| compound | space group | theory | average atomic volume at room temperature [A^3/atom] | mass density at room temperature [g cm⁻³] | bulk modulus K0 in the static approximation [GPa] | bulk modulus at 0 K [GPa] | bulk modulus at room temperature [GPa] | Cp at room temperature [J/(mol K)] | experiment |
|---|---|---|---|---|---|---|---|---|---|
| Ga2(SeO4)3 (gallium selenate) | R-3, #148 | r2SCAN | 13.77 | 4.03 | 58 | 57 | 56 | 304 | density = 4.13 g/cm³ (rhombohedral, powder, X-ray density) |
| GeO8Sn3 | Immm, #71 | r2SCAN | 11.48 | 6.71 | 208 | 202 | 200 | 220 | - |
| bunsenite (nickel oxide) (NiO) | - | r2SCAN+U | 9.27 | 6.69 | 213 | 206 | 203 | 41.0 | volume = 9.12 Å³/atom (diffraction), density = 6.79 g/cm³ (298 K), bulk modulus = 205 GPa (bunsenite, single crystal, 298 K, adiabatic), heat capacity = 10.6 cal/(mol K) (298 K) |
| La3O6Y | R-3, #148 | r2SCAN | 17.67 | 5.65 | 124 | 122 | 120 | 215 | - |
| CuAu-ordered AsGa2Sb | P-4m2, #115 | r2SCAN+rVV10 | 25.58 | 5.45 | 64 | 63 | 62 | 94.4 | - |
| orthorhombic rhodium silicide (RhSi) | - | r2SCAN | 13.79 | 7.89 | 200 | 195 | 191 | 44.8 | density = 8.071 g/cm³ (MnP type, X-ray density); RhSi (P21/c): volume = 13.04 Å³/atom (diffraction) |
| B20 GeRu | - | r2SCAN | 14.40 | 10.02 | 185 | 183 | 179 | 47.2 | - |
| Mn2RuSi | F-43m, #216 | r2SCAN | 12.89 | 7.70 | 146 | 144 | 142 | 94.4 | - |
| Li4NbO12Ta3 | R3, #146 | r2SCAN | 10.69 | 6.64 | 129 | 122 | 119 | 386 | - |
| AlIn3N4 | Cm, #8 | r2SCAN | 14.29 | 6.21 | 154 | 150 | 149 | 149.6 | - |
| chalcopyrite copper aluminum diselenide (CuAlSe2) | I-42d, #122 | r2SCAN | 21.83 | 4.73 | 72 | 71 | 69 | 92.4 | volume = 21.54 Å³/atom (diffraction), density = 4.7 g/cm³ (chalcopyrite), bulk modulus = 84 GPa (chalcopyrite) |
| MgNi2O4 | I41/a, #88 | r2SCAN+U | 10.03 | 4.86 | 177 | 171 | 169 | 128.1 | - |
| Heusler Co2SiV | - | r2SCAN | 11.26 | 7.26 | 241 | 236 | 232 | 91.2 | - |
| InLa3NiS7 | P63, #173 | r2SCAN | 23.81 | 4.74 | 56 | 55 | 54 | 281 | volume = 23.34 Å³/atom (173 K, diffraction) |
| Gd2SiO5 | P21/c | r2SCAN | 13.10 | 6.70 | 134 | 130 | 124 | 148.8 | density = 6.71 g/cm³ (298 K, Ce-activated) |
| Mn3WO6 | R-3 | r2SCAN+U | 12.12 | 6.09 | 136 | 132 | 128 | 204 | volume = 11.96 Å³/atom (diffraction) |
| double perovskite Ba2CaO6Te | - | r2SCAN | 15.06 | 5.93 | 118 | 114 | 111 | 204 | density = 6.04 g/cm³ (perovskite-type, X-ray density) |
| zinc-blende beryllium selenide (BeSe) | - | r2SCAN | 17.41 | 4.20 | 80 | 78 | 77 | 40.0 | density = 4.315 g/cm³ (sphalerite), bulk modulus = 92.2 GPa |
| Sr10(PO4)6S | P-3 | r2SCAN | 14.93 | 4.01 | 78 | 75 | 73 | 746 | volume = 14.65 Å³/atom (diffraction) |
| Co2N (dicobalt nitride) | Pnnm, #58 | r2SCAN | 9.33 | 7.82 | 191 | 182 | 174 | 65.4 | volume = 9.52 Å³/atom (diffraction), density = 7.66 g/cm³ (X-ray density) |
| YNiSi3 | Cmmm | r2SCAN | 16.42 | 4.69 | 126 | 123 | 121 | 111.5 | YNiSi3 (Amm2): volume = 16.59 Å³/atom (diffraction) |
| MgPtSi | Pnma, #62 | r2SCAN | 16.24 | 8.44 | 128 | 125 | 120 | 70.5 | - |
| O4V2Zn | I41/a, #88 | r2SCAN+U | 10.73 | 5.11 | 188 | 183 | 182 | 132.3 | O4V2Zn (Fd-3m): volume = 10.62 Å³/atom (diffraction); O4V2Zn (spinel, Fd-3m): density = 5.16 g/cm³ (X-ray density) |
| zinc-blende beryllium telluride (BeTe) | - | r2SCAN | 22.92 | 4.95 | 59 | 58 | 57 | 42.0 | density = 5.09 g/cm³, bulk modulus = 66.8 GPa |
| As4MgSn2Zn | I-4, #82 | r2SCAN+rVV10 | 26.30 | 4.95 | 60 | 59 | 58 | 188.0 | - |
| MgO4Zn3 | Cm, #8 | r2SCAN | 11.91 | 4.96 | 143 | 139 | 139 | 156.8 | - |
| Al2Ge2Sr | P-3m1, #164 | r2SCAN | 23.40 | 4.07 | 61 | 60 | 58 | 117.5 | - |
| marcasite-type ruthenium ditelluride (RuTe2) | Pnnm, #58 | r2SCAN | 23.31 | 8.46 | 114 | 113 | 111 | 71.4 | volume = 22.66 Å³/atom (diffraction); RuTe2 (Pa-3): heat capacity = 72.42 J/(mol K) (powder, 298.15 K, adiabatic calorimetry); RuTe2 (pyrite, Pa-3): density = 9.066 g/cm³ |
| Al3GaP4 | P-43m, #215 | r2SCAN | 20.63 | 2.76 | 90 | 88 | 88 | 167.2 | - |
| Bi2SiO5 | Cmc21 | r2SCAN | 14.08 | 7.75 | 75 | 72 | 70 | 151.2 | Bi2SiO5 (monoclinic ferroelectric, Cc): bulk modulus = 69 GPa (300 K, high-pressure synchrotron powder XRD) |
| farringtonite magnesium phosphate (Mg3(PO4)2) | P21/c, #14 | r2SCAN | 12.34 | 2.72 | 77 | 74 | 73 | 212 | volume = 10.99 Å³/atom (diffraction), density = 2.74 g/cm³ (farringtonite, measured specific gravity), bulk modulus = 81.6 GPa (chopinite (Mg-sarcopside), Mg3(PO4)2-II, powder, 300 K, synchrotron energy-dispersive XRD), heat capacity = 213.47 J/(mol K) (298 K) |
| ZnSb2O4 (zinc antimonite) | P42/mbc, #135 | r2SCAN | 15.75 | 5.62 | 53 | 51 | 49 | 142.1 | volume = 15.28 Å³/atom (diffraction) |